Within non-SCC DFTB+LJ (tight binding), hexagonal BN (+1.5% uniaxial strain along [1-100], other dimensions held) (remark: doubtful) is found to have a directionally averaged hole effective mass (harmonic mean) of 0.965 m₀. Within r2SCAN+rVV10, GdCBr (C2/m) is found to have a shear modulus μ of 17.7 GPa, a tensile modulus of 45.0 GPa, a Poisson ratio (ν) of 0.27, a theoretical density of 6.25 g/cm3, a hydrostatic bulk modulus of 30.3 GPa and a universal anisotropy of 2.3. IrNb (Pmma) was studied in DFT (r2SCAN), where its volume per atom equals 16 Å³/atom. Experimentally, IrNb (P4/mmm) has a volume of 15.66 Å³/atom (diffraction). GaCo3Mn2 (Cmmm) was studied in DFT (r2SCAN), where its 4p-projected electron count per Ga site in the occupied bands equals 2.7 and its EF-referenced center of mass of the occupied Ga 4p partial DOS equals -3.87 eV. Si vacancy in Ge5Si11 (P1) (site 1a at 1.0 0.5 0.5) was studied in hybrid DFT (HSE06), where its (1+/0) CTL above the VBM equals 0.17 eV and its donor ionization energy (1+/0) equals 0.91 eV. UBa4N4 (C2/m) was studied in r2SCAN+rVV10, where its saturation magnetic polarisation Js equals 0.019 T and its spin polarisation at the Fermi level equals 21 %. FeSO4 (Pnma) was studied in r2SCAN+rVV10, where its largest atomic spin magnetic moment equals 3.525 μ_B. In the lab, FeSO4 (orthorhombic, Cmcm) shows an ordered moment of 4.1 μB (for Fe, 4.2 K). Within r2SCAN+rVV10 with HSE06 band edges, Cu(001) on AlN(11−20) (wurtzite structure) is found to have an electron barrier height of 2.89 eV.